First-principles data

| crystal | symmetry | case | method | result | lab value |
|---|---|---|---|---|---|
| Cl | Fmmm | at 2 GPa | r²SCAN+D3(BJ) | average volume per atom 24.9 A^3/atom | Cl (Cmce) at ambient pressure: volume = 29.05 Å³/atom (diffraction) |
| K2HgTiO4 | C2 | - | r²SCAN shifted to the HSE06 gap | static refractive index n(0) 1.85; high-frequency dielectric constant 3.41; refractive index at 589 nm 1.89; long-wavelength refractive-index anisotropy 0.154; birefringence Δn at 589 nm 0.166; V-number 31 | - |
| AlGaO3 | Pna2_1 | - | r²SCAN | elastic constant C44 95.6 GPa; elastic constant C55 79.4 GPa; elastic constant C66 118 GPa | - |
| RhLaPO | P4/nmm | - | r²SCAN | spin polarization P of the electric current 24 % | - |